DFT results

W3Nb2MoRu3Ni3 (P-1)
functional: PET-OMat-S (machine-learned potential)
bulk modulus: 247 GPa

cementite-type Co$_{3}$C
functional: r²SCAN
bulk modulus: 250 GPa
experiment: bulk modulus 237 GPa (synchrotron XRD in a diamond anvil cell)

cubic LaFe$_{4}$Sb$_{12}$ (Im-3, #204)
functional: BEEF-vdW
bulk modulus: 78 GPa
experiment: bulk modulus 89 GPa (skutterudite, 298 K, 99% dense)

hexagonal Ti$_{4}$AuSnC$_{2}$ (P-6m2, #187)
functional: GGA-PBEsol
bulk modulus: 162 GPa

Mo3Cu (Pm-3n)
functional: GAM
bulk modulus: 224 GPa

cubic Lu$_{6}$Mn$_{23}$ (Fm-3m, #225)
functional: r²SCAN
bulk modulus: 72 GPa

RbSbTeO6 (P312)
functional: r²SCAN
bulk modulus: 57 GPa

La3Zn4Sn2 (C2/m)
functional: r²SCAN
bulk modulus: 62 GPa

SrNiCl6 (R-3m)
functional: GGA-PBEsol
bulk modulus: 18 GPa

monoclinic Mg$_{2}$B$_{2}$O$_{5}$
functional: r²SCAN
bulk modulus: 128 GPa

rhombohedral Al$_{4}$BP$_{5}$ (R3m, #160)
functional: PET-OMAD-S (machine-learned potential)
bulk modulus: 90 GPa

Ba2In2O5 (Ima2)
functional: r²SCAN
bulk modulus: 103 GPa